{"compound": "Mo2CrB2", "space_group": "P4/mbm", "method": "DFT (r2SCAN)", "largest atom-resolved magnetic moment [μB]": 0.90, "Fermi-level spin polarization magnitude [%]": 0.0}
{"compound": "HfZrTi₄", "space_group": "No. 191", "method": "DFT (r2SCAN)", "remark": "the magnetic order is undecided", "largest atom-resolved magnetic moment [μB]": 0.69, "μ_0M [T]": 0.07, "Fermi-level spin polarization magnitude [%]": 0.0}
{"compound": "AuThTe", "space_group": "No. 129", "method": "r2SCAN+rVV10", "largest atom-resolved magnetic moment [μB]": 0.05, "μ_0M [T]": 0.02, "Fermi-level spin polarization magnitude [%]": 12, "energy by which FM order is favored over the best competing order [meV per magnetic atom]": 0.0}
{"compound": "spinel Cu2GeO4", "space_group": "I41/amd", "measured": "ordered moment = 0.89 μB (for Cu, 2 K, neutron powder diffraction)", "method": "DFT (r2SCAN)", "largest atom-resolved magnetic moment [μB]": 0.67, "μ_0M [T]": 0.00, "energy by which FM order is favored over the best competing order [meV per magnetic atom]": -22}
{"compound": "He2NiMoF6", "space_group": "Fm-3m", "method": "DFT (r2SCAN)", "largest atom-resolved magnetic moment [μB]": 1.74, "μ_0M [T]": 0.38, "energy by which FM order is favored over the best competing order [meV per magnetic atom]": 2.6}
{"compound": "MnRh₂Se₄", "space_group": "No. 12", "method": "r2SCAN+rVV10", "largest atom-resolved magnetic moment [μB]": 4.17, "μ_0M [T]": 0.00, "energy by which FM order is favored over the best competing order [meV per magnetic atom]": -42}
{"compound": "CeOsPN", "space_group": "P4/nmm", "method": "DFT (r2SCAN)", "largest atom-resolved magnetic moment [μB]": 0.82, "μ_0M [T]": 0.00, "Fermi-level spin polarization magnitude [%]": 0.0, "energy by which FM order is favored over the best competing order [meV per magnetic atom]": -10.7}
{"compound": "V₅Sn₃Sb", "space_group": "No. 193", "method": "DFT-PBEsol", "remark": "the magnetic order is undecided", "largest atom-resolved magnetic moment [μB]": 1.00, "μ_0M [T]": 0.20, "Fermi-level spin polarization magnitude [%]": 12, "energy by which FM order is favored over the best competing order [meV per magnetic atom]": 0.0}
{"compound": "WTe2", "space_group": "Pa-3", "method": "r2SCAN+rVV10", "largest atom-resolved magnetic moment [μB]": 1.66, "μ_0M [T]": 0.31, "Fermi-level spin polarization magnitude [%]": 79, "energy by which FM order is favored over the best competing order [meV per magnetic atom]": 56}
{"compound": "ScF₂ (scandium(II) fluoride)", "space_group": "No. 164", "method": "r2SCAN+rVV10", "remark": "the magnetic order is undecided", "largest atom-resolved magnetic moment [μB]": 0.56, "μ_0M [T]": 0.00, "Fermi-level spin polarization magnitude [%]": 0.0, "energy by which FM order is favored over the best competing order [meV per magnetic atom]": -2}
{"compound": "Sc7Sn", "space_group": "P-6m2", "method": "DFT-PBE", "largest atom-resolved magnetic moment [μB]": 0.08, "μ_0M [T]": 0.03, "Fermi-level spin polarization magnitude [%]": 3, "energy by which FM order is favored over the best competing order [meV per magnetic atom]": 0.0}
{"compound": "Mn2Co2Si", "space_group": "I41md", "method": "r2SCAN+rVV10", "largest atom-resolved magnetic moment [μB]": 3.33, "μ_0M [T]": 0.00, "Fermi-level spin polarization magnitude [%]": 0.0, "energy by which FM order is favored over the best competing order [meV per magnetic atom]": -93}
{"compound": "tetragonal Mn₃Ga", "measured": "ordered moment = 3.29 μB (D0_22, for Mn, 2b site, total magnitude, tilted 21 deg from c-axis, neutron diffraction), saturation magnetisation = 0.23 T (D0_22, 298 K)", "method": "DFT-PBE", "largest atom-resolved magnetic moment [μB]": 2.78, "μ_0M [T]": 0.40, "Fermi-level spin polarization magnitude [%]": 54, "energy by which FM order is favored over the best competing order [meV per magnetic atom]": -116}
{"compound": "L21 Co₂FeGe", "measured": "saturation moment per atom = 1.427 μB (polycrystal, 1.8 K, VSM)", "method": "DFT-PBE", "largest atom-resolved magnetic moment [μB]": 2.86, "μ_0M [T]": 1.39, "Fermi-level spin polarization magnitude [%]": 47, "energy by which FM order is favored over the best competing order [meV per magnetic atom]": 97}
{"compound": "RbLuMnSe₃", "space_group": "No. 63", "method": "r2SCAN+rVV10", "largest atom-resolved magnetic moment [μB]": 4.10, "μ_0M [T]": 0.00, "energy by which FM order is favored over the best competing order [meV per magnetic atom]": -83}
{"compound": "gadolinium orthoaluminate perovskite", "space_group": "No. 62", "measured": "ordered moment = 6.1 μB (for Gd, below 0.83 of the Néel temperature, neutron diffraction)", "method": "DFT-PBE", "largest atom-resolved magnetic moment [μB]": 6.80, "μ_0M [T]": 0.00, "energy by which FM order is favored over the best competing order [meV per magnetic atom]": -4}